Calculated properties

- CdGeP2 chalcopyrite: r2SCAN+rVV10 crystal density 4.62 g/cm^3, energy relative to competing phases -24 meV/atom, crystal binding energy relative to isolated atoms 3.28 eV atom⁻¹ [expt.: density = 4.48 g/cm³ (chalcopyrite)]
- tetragonal AlCaGeF [#129], evaluated at temperature T = 300 K: r²SCAN lattice thermal conductivity κL of an individual 100 nm crystallite along the a axis 5.6 W m⁻¹ K⁻¹, intragrain lattice thermal conductivity along b for a grain size of 100 nm 5.6 W m⁻¹ K⁻¹, intragrain lattice thermal conductivity along c for a grain size of 100 nm 1.7 W m⁻¹ K⁻¹
- rhombohedral As2Te2Se [#166]: HSE06 theoretical direct band gap 0.90 eV, theoretical E_gap with SO coupling 0.63 eV, theoretical SOC-corrected minimum direct gap 0.67 eV [expt.: As2Te2Se (amorphous): optical gap = 1.2 eV (absorption gap extrapolated to 0 K)]
- Fe3Rh12Ga [P4/mmm]: r²SCAN gallium electric field gradient (Vzz) 0.21 ×10²¹ V/m², electric field gradient asymmetry η at the gallium nucleus 0.00, magnitude of e²qQ/h at the Ga site 0.861 MHz, Ga NQR frequency ν_NQR (highest line) 0.430 MHz
- monoclinic GaCdCuS3 [#8]: DD-r2SCANH with spin-orbit coupling theoretical band-gap energy 1.52 eV
- tetragonal NiFeNa2As2 [#115]: HSE06 theoretical direct band gap 0.46 eV
- Zr2Y2O7 pyrochlore, holes: HSE06 + spin-orbit coupling S (300 K, doping 1e+18 cm⁻³) 724 uV/K, S (300 K, doping 1e+19 cm⁻³) 526 uV/K, S (300 K, doping 1e+20 cm⁻³) 330 uV/K, S (300 K, doping 1e+21 cm⁻³) 154 uV/K
- monoclinic CuOF2 [#12]: r2SCAN+rVV10 CBM effective mass 8.10 mₑ
- orthorhombic MgPd3 [#69]: LDA DOS near EF (about ±0.4 eV) 0.826 states/eV per atom
- trigonal UCaNaBr6 [#163]: r2SCAN+U abs(m_spin) on U (SOC) 2.68 μB, total spin mag. moment incl. SO coupling 2.90 μB per formula unit
- cubic NiMoTi2 [#225]: r²SCAN atomic volume 14.4 A^3/atom
- trigonal In2TlI3(11-20) slab [#164]: r2SCAN+rVV10 γ_surf 0.23 J m⁻²
- C49 ZrSi2: MS-PBEl atomic volume 16.7 A^3/atom [expt.: volume = 16.79 Å³/atom (diffraction)]
- Fd-3m HfMo2 (100)/I-42d CaGeN2 (001) interface: r2SCAN+rVV10 (remark: this method failed a lab check: work of separation) ideal work of separation (W_sep) 4.35 J m⁻²
- tetragonal Fe2La3Si2N3 [#139]: r²SCAN CIELAB lightness L* 64, colour parameter a* 1, CIE 1976 b* coordinate -3, CIELAB chroma 3
- tetragonal Ge5SbTe4 [#139]: r2SCAN+rVV10 ε2^inter(3 eV) 9.7, ε2^inter(5 eV) 1.3
- BaPdO3 [P63mc], (11-20) surface, 11.3 Å film: mBEEF VBM depth below vacuum 5.15 eV
- monoclinic Tl8S3I2(10-1) slab [#12]: r2SCAN+rVV10 (remark: perhaps lowered by a distortion) γ_surf 0.24 J m⁻²
- BaCdP [C2/m]: HSE06 theoretical direct band gap 1.15 eV
- hexagonal Rh2Mg [#194]: r²SCAN λ_dip (reflectance) 530 nm, reflectance at the dip 57 %
- cubic ordered Mg0.25Zn0.75S [#215]: G₀W₀@r2SCAN (with r2SCAN's spin-orbit coupling added) theoretical min. direct gap (G0W0, incl. SOC) 4.01 eV, theoretical G0W0+SOC direct–fundamental gap difference 0.00 eV
- TaCoNiPt [Pmmm]: r²SCAN (remark: The state that began with all its spins parallel has lost its moments, and lies 11 meV per spin above this order in r2SCAN, which is far less than parallel spins do in the model. So its spins don't follow the model, and none of these values can be relied on) Weiss constant θ -349 K, spin-wave velocity along the fastest direction 79 km/s
- Ag2HgSiSe2S2 [C2], (100) surface, ending in half a plane of Ag over Se: r²SCAN γ_surf 0.26 J m⁻²
- hexagonal ordered Mg0.9375Zn0.0625 [#187]: r²SCAN Zn 3d PDOS per atom integrated over occupied states 10, zinc 3d band centre (filled states only, Fermi level at zero) -7.39 eV